## InAsO4 [No. 141]
r2SCAN results
mean on site force constant (In): 211 N/m
mean on site force constant (As): 775 N/m
mean on site force constant (O): 270 N/m

## Ni7(TeO3)6Cl2 [R-3]
r2SCAN+U results
mean Bader basin volume (Ni): 8.8 Å³
mean Bader basin volume (Te): 21.0 Å³
mean Bader basin volume (Cl): 26.4 Å³
mean Bader basin volume (O): 13.6 Å³

## Ba3IrCl2 [C2/m]
r2SCAN+rVV10 results
states at the Fermi level: 0.65 per eV per atom

## rhombohedral Bi
r2SCAN+rVV10 results
reflectance (450 nm): 81 %
reflectance (550 nm): 80 %
reflectance (633 nm): 76 %
reflectance (650 nm): 75 %

## ZnPd6Mn3 [No. 2]
r2SCAN results
nearest neighbours (Pd–Zn): 2.60 Å
nearest neighbours (Mn–Pd): 2.64 Å
nearest neighbours (Pd–Pd): 2.70 Å

## Ga5Co2Ti [No. 139]
r2SCAN results
states at the Fermi level per eV per atom of its element (Ti 3d): 1.23
states at the Fermi level per eV per atom of its element (Co 3d): 0.84
states at the Fermi level per eV per atom of its element (Ga 4s): 0.015
states at the Fermi level per eV per atom of its element (Ga 4p): 0.13

## Sc6MgNi5 [Cmmm]
r2SCAN results
states at the Fermi level: 0.66 per eV per atom

## Ba2RhIrSn4 [Amm2]
r2SCAN results
mean interband ε2 from 800 to 2500 nm: 23

## Ca4N2HI [No. 166]
PBEsol results
volume: 18.7 Å³ per atom

## Ba4As2S [Fd-3m], on the lattice of Ba4P2S
r2SCAN results
calculated smallest direct gap: 1.126 eV

## HgAsP [No. 156], (11-20) face, 5.2 Å film
mBEEF results
surface ionization energy: 4.97 eV

## Sm3CeK4S8 [No. 166]
r2SCAN+rVV10 results
net moment without the 4f moments of Sm: 1 μB per formula unit
magnetisation without the 4f moments of Sm: 0.027 T

## A-La2O3, Ge_La–Ge_La pair
PBE0 results
binding energy (positive if they attract) (Ge_La(+1) + Ge_La(+1) → Ge_La–Ge_La(+2)): -0.14 eV
binding energy (positive if they attract) (Ge_La(-1) + Ge_La(+1) → Ge_La–Ge_La(0)): 0.71 eV
binding energy (positive if they attract) (Ge_La(-1) + Ge_La(-1) → Ge_La–Ge_La(-2)): 0.36 eV

## eta-Zn2Ti4N
r2SCAN results
unscreened plasma energy of free electrons: 1.57 eV
lowest plasmon: 15.39 eV
sunlight absorbed by an opaque piece: 44 %
daylight through a 10 nm film: 21 %
mean interband ε2 from 800 to 2500 nm: 39

## La3AgSiS7 [P63], Si vacancy
r2SCAN with HSE06 band edges results
remark: further charges may be stable
transition level above valence band (+2/+1): 1.17 eV
transition level below conduction band (+2/+1): 1.63 eV
transition level above valence band (+1/0): 1.18 eV
transition level below conduction band (+1/0): 1.62 eV
transition level above valence band (0/-2): 1.47 eV
transition level below conduction band (0/-2): 1.33 eV

## BiTiBaNaO6 [No. 216], +0.5% biaxial strain in the (001) plane
DD-RSH-CAM results
calculated smallest direct gap: 3.099 eV

## Sn2CaS4 [No. 62]
r2SCAN+rVV10 results
shear modulus: 15.9 GPa
Young's modulus: 42.3 GPa
Poisson ratio: 0.33
density: 3.56 g/cm³
hydrostatic bulk modulus: 41.7 GPa
universal anisotropy index: 0.28

## wurtzite GaP
r2SCAN results
volume: 20.2 Å³ per atom
experiment: GaP (F-43m): volume = 20.24 Å³/atom (diffraction)

## ZnPtIrV [No. 99]
r2SCAN results
Curie Weiss temperature: 303 K

## V2NiPtSi2 [Pmn21]
r2SCAN results
formation energy: -0.69 eV per atom

## LiH [R3m], -4.5% biaxial strain in the (0001) plane, other dimensions held
r2SCAN results
lowest optical phonon at the zone centre (negative if imaginary): 240.0 cm⁻¹
mean electronic relative permittivity: 3.838
long-wavelength refractive index (mean over directions): 1.959
birefringence (extraordinary less ordinary index): 0.038
experiment: unstrained LiH (Fm-3m): electronic permittivity = 3.6 (low temperature), refractive index = 1.9 (prism indices at 436-589 nm extrapolated to infinite wavelength)

## ordered Ge0.4375Si0.5625 [No. 1]
r2SCAN shifted to the HSE06 gap results
refractive index at 589 nm (at 28° from a): 4.09
refractive index at 589 nm (at 28° from c): 4.10
refractive index at 589 nm (nearly perpendicular to the ac plane): 4.12

## SnAu8Sb6 [No. 2], 119Sn Mössbauer spectroscopy
r2SCAN results
isomer shift against CaSnO3 or SnO2 (Sn): 2.60 mm/s
quadrupole splitting (Sn): 1.40 mm/s
field gradient Vzz (Sn): -15.6 ×10²¹ V/m²
field gradient's asymmetry (Sn): 0.70

## UCuP2 [I4/mmm], +1.5% biaxial strain in the (001) plane
PBEsol results
magnetic moment: 0.38 μB per atom
experiment: unstrained UCuP2 (I4/mmm): saturation moment per atom = 0.245 μB (single crystal, magnetisation)

## SrGeTeO6 [P312], electrons
HSE06 with spin–orbit coupling results
Seebeck coefficient at 600 K (doping 1e+18 per cm³): -487 μV/K
Seebeck coefficient at 600 K (doping 1e+19 per cm³): -292 μV/K
Seebeck coefficient at 600 K (doping 1e+20 per cm³): -120 μV/K

## Ti6MnSb2 [P-62m]
TM results
remark: doubtful: it includes the strain energy of another functional's geometry
formation energy: -0.43 eV per atom

## Fe2LuO4 [No. 166]
HSE06 results
calculated band gap: 1.33 eV
experiment: optical gap = 0.5 eV (roughly, the onset of charge transfer from Fe²⁺ to Fe³⁺, at an unstated temperature, from optical transmittance, on a single crystal)

## HfCeSr2O6 [No. 14]
r2SCAN results
volume: 14.8 Å³ per atom

## C8H10Cl3PTi [No. 2]
r2SCAN+rVV10 results
electrons per atom (filled shells, Ti 3d): 2.5
electrons per atom (filled shells, C 2p): 3.2
electrons per atom (filled shells, P 3p): 3.0
electrons per atom (filled shells, H 1s): 0.7
band centre from the valence band top (filled shells, H 1s): -4.74 eV
electrons per atom (filled shells, Cl 3p): 5.4

## Ba3CaGe2O8 [P-3m1], H substituting for O (2-fold site), 1 in 16
r2SCAN results
calculated widest gap near the Fermi level: 3.312 eV
calculated gap between filled and empty levels: 1.071 eV

## PbSiF6 [No. 15]
r2SCAN+rVV10 results
density: 6.03 g/cm³
energy above competing phases: -73 meV/atom

## GaSrGeN3 [No. 4]
r2SCAN results
magnetic moment: 0.00 μB per atom